Calculated properties

We ran HSE06+SOC on holes in the valence band of K₄ZnAs₂ (potassium zinc arsenide) (R3̄m, no. 166) and found that its Seebeck coefficient at 900 K and a carrier concentration of 1e+18 cm⁻³ is 786 uV/K, its Seebeck coefficient at 900 K and a carrier concentration of 1e+19 cm⁻³ is 616 uV/K, its Seebeck coefficient at 900 K and a carrier concentration of 1e+20 cm⁻³ is 418 uV/K and its Seebeck coefficient at 900 K and a carrier concentration of 1e+21 cm⁻³ is 215 uV/K.
When Cd6S2SeTe3 (Cm) (-2% biaxial strain in the (001) plane) is calculated with DFT (PBEsol), the volume is 29.4 Å3/atom.
When the (101̄1) surface of In₆Al₇ intermetallic (R3̄m, no. 166) (14.3 Å thin film) is calculated with HISS, the computed energy band gap is 0.00 eV.
We ran DFT (r2SCAN) on the (101) surface of NdMgSn intermetallic (I4/mmm, no. 139) (top layer Mg, then Nd and, on the other side, top layer Nd, then Sn) and found that its average surface formation energy is 1.26 J/m² and its mean surface stress (f_xx + f_yy)/2 (tension positive) is 0.5 N/m.
When 1L WSSe (S side down) in contact with 1T-TaSe₂ is calculated with r²SCAN+rVV10 with HSE06 band edges (remark: this method failed a lab check: a barrier's change between two contacts, against spectra), the n-type barrier height is 0.951 eV and the p-type barrier height is 0.979 eV.
When LaNiIO6 (P312) is calculated with DFT (r2SCAN), the average vibrational frequency of the lanthanum atoms is 120 1/cm, the average vibrational frequency of the nickel atoms is 232 1/cm, the average vibrational frequency of the iodine atoms is 277 1/cm and the average vibrational frequency of the oxygen atoms is 440 1/cm.
When Ca5Si2O8(SO4) (Pnma) is calculated with DFT (r2SCAN), the computed minimum vertical gap between the valence and conduction bands is 5.13 eV.
When Ti₂TaAl intermetallic (Cmcm, no. 63) is calculated with DFT (r2SCAN), the elastic constant C44 is 53.8 GPa, the elastic constant C55 is 83.2 GPa and the elastic constant C66 is 60.9 GPa.
When CdGa₂PbAs₄ (cadmium gallium lead arsenide) (I4̄2m, no. 121) is calculated with DFT (r2SCAN), the mass density is 6.020 g/cm³, the mean nearest-neighbour distance is 2.531 angstrom, the a-axis length is 5.903 angstrom, the c-axis lattice parameter is 12.01 angstrom and the mean distance between the lead site and the 4 closest atoms is 2.702 angstrom.
When C₈H₁₆Cl₂O₂Pt (C2/c, no. 15) is calculated with r²SCAN+rVV10, the m_e* is 15.00 mₑ.
When NaVO₂F₂ (P2₁, no. 4) is calculated with DFT (r2SCAN), the heat of formation is -2.84 eV/atom.
We ran LDA (VWN) on ZrAu intermetallic (P4/mmm, no. 123) and found that its computed energy band gap is 0.00 eV.
We ran phonons alone in r²SCAN, at 300 K on Ti₃B₄C (R3̄m, no. 166) (spin-orbit: if heavy) and found that its electron-phonon resistivity ρ_e-ph at T = 300 K is 6.71 uOhm cm and its electron MFP at 300 K (r²SCAN, incl. SOC correction if any) is 38.5 nm.
When ZrSnTe (P4/nmm) is calculated with DFT (r2SCAN), the principal EFG component V_zz at the Zr site is -5.89 ×10²¹ V/m², the (V_xx − V_yy)/V_zz at the Zr site is 0.00, the Zr quadrupolar coupling constant C_Q (absolute value) is 25.0 MHz, the frequency of the uppermost Zr NQR line is 7.51 MHz, the principal EFG component V_zz at the Sn site is -18.7 ×10²¹ V/m² and the (V_xx − V_yy)/V_zz at the Sn site is 0.00.
We ran DFT (r2SCAN) on BaSrMg₂F₈ (barium strontium magnesium fluoride) (I4̄, no. 82) (evaluated at temperature T = 300 K) and found that its force from third-order IFCs as % of that from second-order IFCs at classical thermal displacements is 22, its percentage contribution of four-phonon processes to the scattering of heat-carrying phonons is 13 and its tunnelling contribution as a percentage of thermal conductivity is 39.
We ran DFT (r2SCAN) on Zr₃NiC (zirconium nickel carbide) (Cmcm, no. 63) and found that its principal EFG component V_zz at the Ni site is 4.72 ×10²¹ V/m², its (V_xx − V_yy)/V_zz at the Ni site is 0.81, its Ni quadrupolar coupling constant C_Q (absolute value) is 18.5 MHz, its frequency of the uppermost Ni NQR line is 10.2 MHz, its principal EFG component V_zz at the C site is 0.56 ×10²¹ V/m² and its (V_xx − V_yy)/V_zz at the C site is 0.01.
When the (110) surface of RuSn₂ intermetallic (I4/mcm, no. 140) (top layer 2 Sn, then Sn) is calculated with DFT (r2SCAN), the work function is 4.47 eV.
We ran r²SCAN shifted to the HSE06 gap on BaAg₂TiF₈ (barium silver titanium fluoride) (P2/m, no. 10) and found that its refractive index at 589 nm for light polarized at 34° to a is 1.64, its b-axis refractive index at 589 nm is 1.65 and its refractive index (589 nm, 40° from c) is 1.69.
When CdI2-type MnI₂ is calculated with hybrid DFT (HSE06), the computed energy band gap is 3.74 eV. Measurements on MnI2 (P-3m1) find a band gap of 4.4 eV (film, 1 layer, scanning tunnelling microscopy and spectroscopy).
We ran DFT (r2SCAN) on the (131) surface of Ag2Zr(SeO3)2F2 (Cmce) (ending in F over SeO2) and found that its direction-averaged surface stress (tensile positive) is 0.1 N/m.
We ran r²SCAN+rVV10 on a PtF₄(010) (Fdd2)/SnSe(100) (Pnma) junction and found that its separation work is 1.42 J/m², its minimum interfacial distance is 1.94 angstrom and its interface dipole is 4.51 eV.
When WFe2 (P63/mmc) is calculated with DFT (r2SCAN), the computed energy band gap is 0.00 eV.
We ran DFT (r2SCAN) on Sr₄CdTl₃ intermetallic (I4/mmm, no. 139) and found that its real part of the dielectric function at 633 nm is -8.9 and its ε_2 at 633 nm is 7.5.
When the (10-1) surface of ScV3O9 (C2/c) (ending in half a plane of O over VO, O and O, from the bulk band edges) is calculated with hybrid DFT (HSE06), the surface electron affinity χ is 6.13 eV.
We ran hybrid DFT (HSE06) on alpha-Li₃VF₆ and found that its computed energy band gap is 3.67 eV.
When a random alloy of Cr0.75Fe0.25B4 (Pnnm) is calculated with DFT (r2SCAN), the heat of mixing is 0.5 meV atom⁻¹, the regular-solution interaction parameter is 0.015 eV per shared site, the net spin moment m_s is 0.02 μB/atom, the mass density is 4.40 g/cm³ and the excess volume relative to Vegard's law is 0.3 %.
When BaNi₂Sn₂O₇ (barium nickel tin oxide) (I4/mmm, no. 139) (evaluated at temperature T = 600 K) is calculated with r²SCAN+U, the force from third-order IFCs as % of that from second-order IFCs at classical thermal displacements is 20, the percentage contribution of four-phonon processes to the scattering of heat-carrying phonons is 15 and the tunnelling contribution as a percentage of thermal conductivity is 18.
We ran r²SCAN+rVV10 on ZrTa₂S₆ (zirconium tantalum sulfide) (P3̄1m, no. 162) and found that its volume is 20.4 Å3/atom.
We ran r²SCAN+rVV10 on amorphous Hf74Ta18Ge8 oxide (remark: a learned potential made the glass; this method failed its lab check; its conductivities tend to be low) and found that its κ_AF(600 K) is 0.933 W/(m·K).
We ran r²SCAN with independent particles and r²SCANh's gap, at 800 nm on Ga2Se5 (I4/m) (gap: own, wavelength: 800, thickness: 500) and found that its real part of the refractive index at 800 nm (provided the direct gap exceeds the photon energy) is 3.27 and its refractive-index anisotropy Δn at 800 nm (when below the direct energy gap) is 0.830.
We ran DFT (r2SCAN) on Ba₂AgAu₃As₄ (barium silver gold arsenide) (P4̄m2, no. 115) and found that its principal EFG component V_zz at the Ba site is -0.64 ×10²¹ V/m², its (V_xx − V_yy)/V_zz at the Ba site is 0.28, its Ba quadrupolar coupling constant C_Q (absolute value) is 3.65 MHz, its frequency of the uppermost Ba NQR line is 1.85 MHz, its principal EFG component V_zz at the Ag site is 1.02 ×10²¹ V/m² and its (V_xx − V_yy)/V_zz at the Ag site is 0.00.
We ran r²SCAN+rVV10 on ZrNbSe4 (P2/m) and found that its Fermi-level DOS projected onto Zr 4d orbitals (per eV per Zr atom) is 0.45, its Fermi-level DOS projected onto Nb 4d orbitals (per eV per Nb atom) is 1.25 and its Fermi-level DOS projected onto Se 4p orbitals (per eV per Se atom) is 0.16.